Simulation summary

At the hybrid DFT (HSE06) level, MnBr3 (space group R3) shows a theoretical VBM–CBM gap of 0.8 eV. At the DFT-PBEsol level, monoclinic AgAu6 (space group C2/m, monoclinic) shows a theoretical VBM–CBM gap of 0.0 eV. According to DFT-PBEsol, hexagonal tungsten dinitride (WN2) (space group P-6m2, hexagonal) has a theoretical VBM–CBM gap of 1.1 eV. At the hybrid DFT (HSE06) level, monoclinic IrO4V (space group P2/c, monoclinic) shows a theoretical VBM–CBM gap of 0.1 eV. At the GW (G₀W₀@PBE) level, tetragonal AlBN2 (space group P-4m2, tetragonal) shows a theoretical VBM–CBM gap of 4.6 eV. At the DD-r2SCANH with spin-orbit coupling level, GaSeBr (space group Pnma) shows a theoretical VBM–CBM gap of 3.7 eV. According to DFT (LDA), the (100) face of β-tin (space group I4_1/amd, tetragonal) (11.6 Å film) has a theoretical VBM–CBM gap of 0.0 eV. As measured, bulk Sn (I41/amd) has a band gap of 0 eV (a metal, no gap). According to HSEsol, chalcopyrite silver aluminum sulfide has a theoretical VBM–CBM gap of 3.1 eV. Experiment gives it a band gap of 3.19 eV (single crystal, 300 K, thermoreflectance).